First-principles data

Calculations on ClK with HSEsol yield a calculated smallest direct gap of 6.483 eV. As measured, it has a band gap of 8.4 eV (rocksalt). Calculations on rock-salt BaO (Fm-3m) with DFT-PBE yield an electron effective mass of 0.51 electron masses. As measured, BaO (phase not stated) has an electron mass of 0.59 m_e (600 K, Hall mobility). With DFT-r2SCAN, we obtain for Sb3Y2Yb2 (I2_13, No. 199) a magnetic moment of 0.14 μB per atom. Calculations on TiP-type ZrAs (P63/mmc) with vdW-DF-cx yield a density of states within about 0.2 eV of the Fermi level of 0.325 states/eV per atom. Calculations on S2SeSn3 (Pnma, No. 62) with DFT-HSE06 yield a calculated band gap of 1.26 eV. With r²SCAN+rVV10, we obtain for AuNaSi (Imma, No. 74) a magnetic moment of 0.00 μB per atom. Calculations on AsNb2P (010) (Imm2, No. 44) (3.4 Å thick) with DFT-PBEsol yield a surface electron affinity of 4.86 eV. With DFT-HSE06, we obtain for Br3CsMg (Pm-3m, No. 221) a calculated least direct gap of 4.12 eV. With r²SCAN+rVV10, we obtain for N2O2PTa (P4_322, No. 95) a density of 7.47 g/cm³, an energy above competing phases of -9 meV/atom and a cohesive energy of 6.36 eV/atom. Calculations on chalcopyrite InLiS2 with DFT-PBE yield a density of 3.30 g/cm³, an energy above competing phases of -89 meV/atom and a cohesive energy of 3.46 eV/atom. Measurements on InLiS2 (Pna21) find a density of 3.44 g/cm³ (single crystal, annealed, rose-coloured). Calculations on CaO8Re2 (P-3m1, No. 164) with DFT-r2SCAN yield a static dielectric constant of 4.3. With DFT-r2SCAN, we obtain for F6SnZn (R-3, No. 148) a volume of 13.3 Å³ per atom. Measurements on it find a volume of 13.55 Å³/atom (diffraction). With HSE with spin-orbit coupling, exact exchange interpolated by composition, we obtain for strained AlIn3Sb4 with ε = +1.6% a height of the lowest X or L valley of 0.411 eV. With DFT-PBE, we obtain for Al2Ni3V (P-3m1, No. 164) a density of 6.38 g/cm³, a cohesive energy of 4.89 eV/atom and a states at Fermi level of 0.71 per eV per atom. With DFT-r2SCAN, we obtain for C3HfTa2 (I4/mmm, No. 139) an elastic constant C33 of 679.5 GPa, an elastic constant C44 of 198.5 GPa, a Drude plasma energy (mean over directions) of 6.902 eV, a Drude plasma energy (in the basal plane) of 6.754 eV, a Drude plasma energy (along c) of 7.188 eV and a resistivity times mean free path, ρλ (mean over directions) of 9.239 10⁻¹⁶ Ω m². With r²SCAN+rVV10, we obtain for As2BaPd2 (C2/m, No. 12) a magnetic moment of 0.00 μB per atom. With PET-OMAD-S (machine-learned potential), we obtain for BrO3Rb (R3m, No. 160) (ε_biax = -0.5% in the (0001) plane) a volume of 17.7 Å³ per atom. Calculations on BaLi (Pm-3m, No. 221) with DFT-PBEsol yield a density of 2.955 g/cm³, a mean distance to the nearest neighbour of 3.748 Å, a mean distance from Ba to its 8 nearest neighbours of 3.748 Å and a mean distance from Li to its 8 nearest neighbours of 3.748 Å. Calculations on Cd3Cs2KP3 (P6_3/mcm, No. 193) with DFT-r2SCAN yield a magnetic moment of 0.00 μB per atom. With DFT (LDA), we obtain for NbW3 (Pm-3m, No. 221) a density of states within about 0.2 eV of the Fermi level of 1.450 states/eV per atom and a mean Fermi velocity of 3.468 10⁵ m/s. With r²SCAN+rVV10, we obtain for MnTaTe4 (P-3m1, No. 164) a volume of 27.3 Å³ per atom. With a learned potential, on a structure that the potential relaxed and DFT didn't, we obtain for Sc2TcBe (Fm-3m) a volume by a learned potential, on a structure that it relaxed and DFT didn't of 16.39 Å³ per atom, a formation energy by a learned potential, on a structure that it relaxed and DFT didn't of -0.104 eV per atom and an energy above rivals by a learned potential, on a structure that it relaxed and DFT didn't of 104 meV per atom. With CHGNet 0.3.0 (machine-learned potential), we obtain for BGaNP (P3m1, No. 156) (ε_biax = -1.5% in the (0001) plane) a volume of 12.1 Å³ per atom. Calculations on AuBr4Rb (P2_1/c, No. 14) with r²SCAN+rVV10 yield a formation energy of -0.85 eV per atom. When it is measured, the formation enthalpy is -497.5 kJ/mol (isoperibol solution calorimetry).